Calculated properties

Formula  Symmetry  System  Functional  Volume per atom [Å^3/atom]  measured
C<sub>4</sub>Ca<sub>3</sub>Rh  C2/m  -  r2SCAN meta-GGA  16.0  -
Rb2SrBeH6  P21  -  r2SCAN meta-GGA  16.3  -
Co<sub>3</sub>Ge<sub>2</sub>RuSi<sub>2</sub>Y<sub>2</sub>  Pm  2 + 2 superlattice  PET-OMat-S (machine-learned potential)  15.8  -
ordered In<sub>0.5</sub>Al<sub>0.5</sub>P  R3m  +3% biaxial strain in the (11-20) plane  r2SCAN meta-GGA  24.0  -
AlCuO<sub>2</sub>  I-42d  -  MACE-MPA-0 (machine-learned potential)  11.3  AlCuO2 (R-3m): volume = 10.04 Å³/atom (diffraction)
Sc<sub>0.25</sub>Lu<sub>0.75</sub>Ag<sub>4</sub>  I4/m  substitutionally disordered alloy  r2SCAN meta-GGA  18.4  -
AsLaSbY  R3m  -  MACE-MPA-0 (machine-learned potential)  29.8  -
Ge<sub>2</sub>K<sub>3</sub>NaZn<sub>2</sub>  Pm  -  r2SCAN meta-GGA  29.2  -
α-O<sub>8</sub>V<sub>2</sub>Zn<sub>3</sub>  -  -  PET-OMAD-S (machine-learned potential)  11.1  -
Cr<sub>2</sub>HgSe<sub>4</sub>  Fd-3m  -  BEEF-vdW  23.8  -
Ga<sub>2</sub>GeLa<sub>6</sub>  P-62m  -  r2SCAN meta-GGA  30.8  -
HfPtZr  P4/nmm  -  AM05  19.0  -
skutterudite As<sub>3</sub>Rh  -  -  r2SCAN+D3  18.9  volume = 18.86 Å³/atom (diffraction)
2H-S<sub>2</sub>W  P6<sub>3</sub>/mmc  +1.5% uniaxial strain along [11-20]  GFN1-xTB (tight binding)  17.2  unstrained S2W (P63/mmc): volume = 17.68 Å³/atom (diffraction)
CuAl0.357B0.643Se2  I-42d  random solid solution  r2SCAN meta-GGA  18.5  -
NpPuBr6  C2/m  -  r2SCAN+rVV10  35.8  -
Cl<sub>8</sub>NaRbY<sub>2</sub>  P2/m  -  r2SCAN+rVV10  29.7  -
Ta2RhGa3  P63/mmc  -  r2SCAN meta-GGA  15.1  -
BaHgSn  P6<sub>3</sub>/mmc  -  r2SCAN meta-GGA  34.2  volume = 33.17 Å³/atom (diffraction)
RuTiV  Cmcm  -  r2SCAN meta-GGA  14.1  -
C<sub>17</sub>H<sub>13</sub>BF<sub>4</sub>N<sub>2</sub>O<sub>3</sub>  P-1  -  r2SCAN+rVV10  9.3  -
YAgGa2Al  I-4m2  -  TM  18.6  -
CaO<sub>4</sub>Ru  P-1  -  r2SCAN meta-GGA  12.8  -
CHf<sub>2</sub>N<sub>3</sub>Ti<sub>2</sub>  P3m1  -  HSE06 hybrid DFT  10.7  -
Ge<sub>2</sub>LaLiMg<sub>2</sub>  P-3m1  -  r2SCAN meta-GGA  21.5  -
S<sub>2</sub>Se<sub>2</sub>SnTi  P-3m1  -  rVV10  23.4  -
CSe<sub>2</sub>Ta<sub>2</sub>  P-3m1  -  r2SCAN+rVV10  17.3  -
Sb<sub>3</sub>Sc<sub>4</sub>Sn  Pm-3m  -  r2SCAN meta-GGA  25.5  -
Cs<sub>2</sub>O<sub>4</sub>U  Cmmm  +1% uniaxial strain along [100]  DFT (PBEsol)  26.3  -
Co<sub>3</sub>Ru<sub>2</sub>Si<sub>10</sub>  R-3m  at 7.5 GPa  MACE-MPA-0 (machine-learned potential)  13.3  -
Na15Ba12PtAs16  Cm  -  r2SCAN+rVV10  27.4  -
Li<sub>2</sub>Mg<sub>2</sub>NiPtSn<sub>2</sub>  P-4m2  -  r2SCAN meta-GGA  16.0  -